Computed values

TaNb$_2$CN$_2$ (#71), (0 1 0) slab, 6.6 Å film by LDA → calculated band-gap energy 0.0 eV
NbN (niobium nitride) (#109) by r2SCAN → calculated band-gap energy 0.5 eV [experiment: NbN (phase not stated): band gap = 0 eV (a metal, no gap)]
BOF (boron oxyfluoride) (#173) by HSE06 → calculated band-gap energy 10.8 eV
BaCO$_3$ (barium carbonate) (#160), +3% uniaxial strain along [0001] by HSE06@PBE → calculated band-gap energy 6.4 eV
Cu$_2$ZrBr$_6$ (#148) by HSE06 → calculated band-gap energy 2.5 eV
Fe$_7$Co$_4$Si$_5$ (#38) by r2SCAN → calculated band-gap energy 0.0 eV
KBaNbO$_4$ (#39) by HSE06 → calculated band-gap energy 3.2 eV
LuThO3Br (P4/nmm) by HSE06 → calculated band-gap energy 5.2 eV
Rb$_2$SiI$_6$ (#225) by r2SCAN+rVV10 → calculated band-gap energy 0.2 eV
LiErS$_2$ (#166) by rev-vdW-DF2 (remark: 4f levels left out) → calculated band-gap energy 1.9 eV
zinc-blende BP (F-43m), at 4 GPa by GW (G₀W₀@PBE) → calculated band-gap energy 1.9 eV [experiment: BP (F-43m) at ambient pressure: band gap = 2.0 eV (300 K)]
ZrNiSi$_2$ (#31), +0.75% biaxial strain in the (100) plane by PBEsol → calculated band-gap energy 0.0 eV